{"formula": "Ni2 Ti1 Zn1", "sg": "Fm-3m", "xc": "r2SCAN", "volume [A^3/atom]": 12}
{"formula": "CsNa2AuS2", "sg": "C2/c", "xc": "HSE06", "volume [A^3/atom]": 27}
{"formula": "As1 Cu1 Mn6 Te5", "sg": "Amm2", "xc": "r2SCAN", "volume [A^3/atom]": 23}
{"formula": "In3 Pd2", "sg": "P-3m1", "xc": "PBE", "volume [A^3/atom]": 21}
{"formula": "CsCl-type LaTl", "sg": "Pm-3m", "xc": "r2SCAN", "volume [A^3/atom]": 31, "experiment": "volume = 30.49 Å³/atom (diffraction)"}
{"formula": "P1 Sn1 Sr1", "sg": "P4/nmm", "xc": "PBEsol", "volume [A^3/atom]": 28}
{"formula": "ZnGeN2", "sg": "R-3m", "case": "+0.5% biaxial strain in the (0001) plane", "xc": "MACE-MPA-0 (machine-learned potential)", "volume [A^3/atom]": 10, "experiment": "unstrained ZnGeN2 (Pna21): volume = 11.40 Å³/atom (diffraction)"}
{"formula": "B1 Cs1 F4", "sg": "Pnma", "xc": "r2SCAN", "volume [A^3/atom]": 18, "experiment": "volume = 18.14 Å³/atom (diffraction)"}
{"formula": "CsSn2Br5", "sg": "I4/mcm", "xc": "HSE06+D3", "volume [A^3/atom]": 33, "experiment": "volume = 34.36 Å³/atom (diffraction)"}
{"formula": "Ni3 S2 Ti2", "sg": "R-3m", "xc": "PBE", "volume [A^3/atom]": 14}
{"formula": "Na2O", "sg": "Fm-3m", "xc": "PBEsol", "volume [A^3/atom]": 14, "experiment": "volume = 14.25 Å³/atom (diffraction)"}
{"formula": "F5 Ga1 Ni2 O1", "sg": "Pca21", "xc": "r2SCAN+U", "volume [A^3/atom]": 11}